r2SCAN+rVV10 and r2SCAN gives monoclinic BaAsSe3 in P21/c an electron Frohlich coupling of 2.77, an electron polaron binding of 47 meV, a hole Frohlich coupling of 2.19, a hole polaron binding of 36 meV and a hole polaron mass of 2.3 m_e.
DFT (r2SCAN) gives Sn5O2(PO4)2 in P-1 an energy above hull of 0.0 meV/atom, a cohesive energy of 4.88 eV/atom, a density of 4.55 g/cm³ and a formation energy with spin-orbit coupling of -1.847 eV/atom.
DFT (r2SCAN) predicts that tetragonal KRh2As2 in I4/mmm has a volume of 21.4 Å³/atom.
r2SCAN+rVV10 gives orthorhombic Y3ScSb4 in Cmmm a shear modulus of 41.0 GPa, a Young's modulus of 102 GPa, a Poisson ratio of 0.25, a density of 5.82 g/cm³, a hydrostatic bulk modulus of 67.0 GPa and a universal anisotropy index of 1.1.
DFT (r2SCAN) gives tetragonal Ta2VPtN in P4/mmm a formation energy of -0.86 eV/atom.
DFT-PBE predicts that orthorhombic VAu2 in Cmcm has a volume of 16.8 Å³/atom. Measurements on it find a volume of 15.93 Å³/atom (diffraction).
r2SCAN+rVV10 predicts that monoclinic CuSeS3 in P21 has a volume of 20.0 Å³/atom.
DFT (r2SCAN) gives hexagonal Zr5ZnSn3 in P63/mcm an interband ε2 (0.5 eV) of 60, an interband ε2 (0.75 eV) of 25, an interband ε2 (1 eV) of 19, an interband ε2 (1.25 eV) of 21, an interband ε2 (1.5 eV) of 21 and an interband ε2 (2 eV) of 17.
r2SCAN with HSE06 band edges gives the Sc self-interstitial (Sc(i)) in rhombohedral Sc6MoO12 in R-3 (remark: further charges may be stable) a unpaired electrons (charge +3) of 0.00 and a unpaired electrons (charge +2) of 1.
DFT (r2SCAN) gives orthorhombic Mg11Zn24BeO36(100) in Fmm2 a surface energy of 1.18 J/m2.
DFT (r2SCAN) predicts that hexagonal Y2Ni12Si7 in P-6 has a nearest neighbours (Ni–Si) of 2.20 Å and a nearest neighbours (Y–Si) of 2.93 Å.
DFT (r2SCAN) predicts that K2Zn3SiAs4 in C222 has a field gradient Vzz (K) of -0.84 ×10²¹ V/m², a field gradient's asymmetry (K) of 0.55, a quadrupole coupling size (K) of 1.22 MHz, a highest NQR line (K) of 0.642 MHz, a field gradient Vzz (Si) of -1.12 ×10²¹ V/m² and a field gradient's asymmetry (Si) of 0.01.